r2SCAN gives Sr2AgAu (Amm2) a magnetic moment of 0.00 μ_B/atom.
r2SCAN gives LuPt2B (No. 180) a bulk modulus of 182 GPa.
r2SCAN predicts that Ba5Zn2ON4 (I4/mmm) has an E_f of -0.96 eV atom⁻¹.
PBE gives the (100) facet of MoCo2B4 (No. 71) (4.5 Å thin film) a mean nearest-neighbor separation of 1.912 Å, a separation of the film's two opposite outermost atomic planes of 3.040 Å and a minimum atomic pair distance r_min of 1.734 Å.
WC predicts that AlBP2 (No. 160) (+2% [11-20] uniaxial strain) has a computed direct gap Eg,dir of 1.248 eV.
r2SCAN gives CsLa2CuSe4 (No. 63) a magnetic moment of 0.00 μ_B/atom.
r2SCANh predicts that Li3SbS4 (I-42m) has a computed bandgap energy of 3.34 eV.
r2SCAN+rVV10, harmonic gives RbKPtP2 (Cmcm) (element: Rb) a one-dimensional root-mean-square displacement of rubidium at 298 K from dispersion-corrected r2SCAN of 0.163 Å.
r2SCAN gives Ga4Al2O9 (No. 165) a crystal density of 5.70 g cm⁻³, a decomposition energy (negative if stable) of 19 meV/atom and a cohesive energy of 5.42 eV atom⁻¹.
SevenNet-l3i5+D3(BJ) (machine-learned potential) gives As2Se3 (C2/m) a mean atomic volume of 23.1 A^3/atom. Experimentally, As2Se3 (C2/m) has a volume of 23.13 Å³/atom (diffraction).
PBE gives TaHfC2 (No. 164) a frequency of the lowest Γ-point optical mode (negative values denote imaginary frequencies) of 43.20 cm-1.
r2SCAN+rVV10 gives La4N2Se3 (C2/c) a four-phonon scattering rate of heat-carrying phonons normalized to their total rate at room temperature (Boltzmann equation, r2SCAN functional) of 8 % and a phonon thermal conductivity κph in the direction where it is highest, from the Boltzmann equation with r2SCAN at room temperature of 2.83 W/m·K.